Simulation summary

Compound  Space group  System  Functional  Remark  Result  measured
monoclinic gallium sesquioxide  -  pair made of F replacing O and Si replacing Ga (FO–SiGa)  HSE06  shallow levels aren't counted  only stable charge 2 e  -
strontium gadolinium bismuth oxide (Sr$_2$GdBiO$_6$)  P2$_1$/c  -  r2SCAN  -  highest phonon frequency 649 cm-1; mean phonon frequency 274 cm-1; Debye temperature of the mean phonon frequency 525 K; widest phonon gap 67 cm-1; zero point energy 50.9 meV/atom; isochoric specific heat at 298 K 0.329 J/(g K)  -
Sc-Pd-Au compound ScPd$_2$Au  Pmmn  -  r2SCAN  -  field gradient Vzz (Sc) 0.80 ×10²¹ V/m²; field gradient's asymmetry (Sc) 0.51; quadrupole coupling size (Sc) 4.27 MHz; highest NQR line (Sc) 0.890 MHz; field gradient Vzz (Pd) -3.12 ×10²¹ V/m²; field gradient's asymmetry (Pd) 0.19  -
KNbF6  Fm-3m  -  PBEsol  -  volume 23.3 Å³/atom  KNbF6 (P-4c2): volume 16.85 Å³/atom (diffraction)
Tm-Ir-Sn compound TmIrSn  P$\bar{6}$2m  -  r2SCAN  -  mean Bader charge (Tm) 1.64 e; mean Bader charge (Ir) -1.78 e; mean Bader charge (Sn) 0.13 e  -
K4UO5  P-1  -  r2SCAN  -  volume 17.9 Å³/atom  -
mercury manganese iodide (HgMn$_3$I$_8$)  R$\bar{3}$m  -  r2SCAN+U+rVV10  -  field gradient Vzz (Mn) -0.31 ×10²¹ V/m²; quadrupole coupling size (Mn) 2.48 MHz; highest NQR line (Mn) 0.744 MHz  -
TiAg2Al  -  (110) film, about 8 Å thick  rMS-RPBEl  -  net magnetic moment 0.37 μB/atom  -
cobalt platinum oxide (CoPtO$_4$)  Fdd2  -  r2SCAN+U  -  volume 9.8 Å³/atom  -
Ag2MgGeO4  I-4  Al on Ge's site  r2SCAN with HSE06 band edges  -  transition level above valence band (0/-1) 1.21 eV; transition level below conduction band (0/-1) 0.77 eV  -
K2CrO4  Pnma  -  PET-OMATPES (a learned potential that was trained on r2SCAN), at its own relaxed structure and not DFT's  -  formation energy -2.17 eV/atom  formation enthalpy -1403.7 kJ/mol, or -2.0783 eV/atom (298 K)
Ni3Ru2Pt4  C2/m  -  r2SCAN  -  mean Bader basin volume (Ni) 10.1 Å³; mean Bader basin volume (Ru) 13.5 Å³; mean Bader basin volume (Pt) 16.0 Å³  -
Y5Rh2Sn  I4/mcm  -  r2SCAN  -  field gradient Vzz (Rh) -5.86 ×10²¹ V/m²; field gradient's asymmetry (Rh) 0.23; field gradient Vzz (Sn) -2.53 ×10²¹ V/m²; field gradient's asymmetry (Sn) 0.00  -
ZrPt7  Fm-3m  +3% uniaxial strain along [111], other dimensions held  r2SCAN  doubtful  energy relative to the unstrained cell 15.09 meV/atom  -
Rh4CoGa5  P4/mmm  (110) surface, 4.2 Å film  HSE06  -  net magnetic moment 0.16 μB/atom  -
Mn-Ga compound Mn$_5$Ga  C2/m  (40$\bar{1}$) surface plane  r2SCAN  -  work function 3.78 eV  -
monoclinic GaTe  C2/m  sheet, 1 layer  MACE-MPA-0+D3(BJ) (machine-learned potential)  -  cleavage energy 0.33 J/m2  -
Sr-Ca-Ga compound Sr$_2$CaGa$_8$  Immm  -  r2SCAN  -  formation energy -0.54 eV/atom  -
Dy-Ni-In compound DyNiIn  P$\bar{6}$2m  -  r2SCAN  -  shear modulus 28.9 GPa; Young's modulus 78.7 GPa; Poisson ratio 0.36; density 9.40 g/cm³; hydrostatic bulk modulus 94.4 GPa; universal anisotropy index 2.3  -
F1 P3 Sr5  P6$_3$/mcm  valence-band holes  r2SCAN with spin–orbit coupling  -  Seebeck coefficient at 900 K (doping 1e+18 per cm³) 482 μV/K; Seebeck coefficient at 900 K (doping 1e+19 per cm³) 288 μV/K; Seebeck coefficient at 900 K (doping 1e+20 per cm³) 123 μV/K  -
ZrTiZnGa  I-4m2  -  PBEsol  -  formation energy -0.41 eV/atom  -
VAu7  Fm-3m  -  r2SCAN  -  field gradient Vzz (V) 0.00 ×10²¹ V/m²  -
FrAg2F7  C2/c  -  r2SCAN  -  formation energy -1.61 eV/atom  -
Sr2La3NpN6  C2/m  -  r2SCAN shifted to the HSE06 gap  -  computed onset above band gap 0.00 eV; onset of direct absorption at 10 per μm 1.45 eV; direct absorption at 589 nm 4.4 per μm; efficiency of an ideal solar cell 0.5 μm thick by direct absorption 33.3 %  -
Zn2(BO3)(OH)  P21  at 300 K  r2SCAN  -  isochoric heat capacity 2.22 MJ/(m³ K)  -
Nb-Ni-Ga compound Nb$_2$Ni$_3$Ga  Fmmm  -  r2SCAN  -  plasma frequency 4.24 eV; rms Fermi velocity 3.99 ×10⁵ m/s; resistivity times mean free path 12.3 ×10⁻¹⁶ Ω m²; lowest plasma frequency 3.01 eV; highest plasma frequency 5.91 eV; resistivity times mean free path along best axis 7.52 ×10⁻¹⁶ Ω m²  -
RbOsO₃  P6₃/mmc, no. 194  -  r2SCAN  -  sizes of spin moments (with spin-orbit coupling, Os) 0.91 μB  -
HfMn4Ni15  P4/mmm  -  r2SCAN  -  states at Fermi level with spin-orbit coupling 0.43 per eV per atom; cohesive energy with spin-orbit coupling 4.61 eV/atom  -
Cr2 Cs2 N2 O15 U1  P$\bar{1}$  -  r2SCAN with spin–orbit coupling  -  valence spin splitting 0.00 meV; valence spin splitting coefficient α 0.00 eV Å; conduction spin splitting 0.00 meV; conduction spin splitting coefficient α 0.00 eV Å  -
C$_{16}$H$_{12}$F$_4$N$_2$  P2$_1$/c  -  r2SCAN+rVV10 shifted to the HSE06 gap  -  refractive index at 589 nm (at 17° from a) 1.53; refractive index at 589 nm (along b) 1.85; refractive index at 589 nm (at 11° from c) 2.12  -
As1 C4 Ti6  Cmcm  -  r2SCAN  -  mean interband ε2 from 800 to 2500 nm 32  -
Mg3Al14O24  Cm  Mg on Al's site, site 4b at 0.0 0.25 0.38  DD-RSH-CAM  further charges may be stable  transition level above valence band (0/-1) 2.54 eV; transition level below conduction band (0/-1) 6.04 eV  -